formula	symmetry	case	functional	remark	result	lab value
AuSe2O5	C2/c	-	r2SCAN+rVV10	-	electron density of states mass 7.5 m_e; effective density of conduction states at 300 K 5.1e+20 per cm³; distance to the next conduction band of its spin 0.00 eV; hole mass 2.3 m_e; hole density of states mass 2.3 m_e; effective density of valence states at 300 K 8.5e+19 per cm³	-
Sc6Sb3As2Se	C2/m	-	r2SCAN	-	formation energy -1.40 eV per atom	-
Cd2Ag3AsO6	C2/m	-	vdW-DF3-opt2	doubtful: the gap is so narrow that the bands may be crossed or inverted	theoretical band gap 0.04 eV	-
VNb5Sb2	P-4m2	-	r2SCAN	-	reflectance (450 nm) 56 %; reflectance (550 nm) 59 %; reflectance (633 nm) 59 %; reflectance (650 nm) 59 %	-
TiK2PoS2	Cmcm	-	r2SCAN+rVV10	-	theoretical band gap 0.65 eV	-
ordered Ba0.2Sr0.8TiO3	P4/mmm	-	HSE06	-	volume 12.0 Å³ per atom	-
Mo3TaTi2	P3m1	-	r2SCAN+D3(BJ)+SOC	-	formation energy -0.12 eV per atom	-
SnB2O3F2	P31m	-	HSE06	-	theoretical band gap 5.75 eV	band gap 5.1 eV (powder, UV-vis reflectance)
Ru3HfC	Pm-3m	boron-for-carbon substitution (B_C), 1 in 8	PBEsol	-	substitution energy -0.66 eV	-
MgHf5Pd6	Immm	-	r2SCAN	-	theoretical band gap with spin-orbit coupling 0.00 eV	-
Rh6USi4	P-6m2	-	r2SCAN	-	theoretical band gap with spin-orbit coupling 0.00 eV	-
In3Mn2	P4/m	-	MACE-MPA-0 (machine-learned potential)	not the ground state	shear modulus (Hill average) 12.44 GPa; Young's modulus (Hill average) 34.75 GPa; elastic constant C11 74.04 GPa; elastic constant C12 46.49 GPa; elastic constant C13 47.41 GPa; elastic constant C33 71.13 GPa	-
NiPt5	P-62m	(10-10) slab, 8.1 Å film	HSE06	-	theoretical band gap 0.00 eV	-
Au6Y5La	Cmmm	-	r2SCAN	-	colour CIELAB (L*) 72; colour CIELAB (a*) 5; colour CIELAB (b*) 2; colour CIELAB (C*) 6	-
AuCaAs	P6_3/mmc	-	r2SCAN	-	nearest neighbours (Au–As) 2.55 Å; nearest neighbours (Ca–As) 3.23 Å	-
AlTaNi2	Fm-3m	-	LDA	-	lattice constant a 5.866 Å	a = 5.96 Å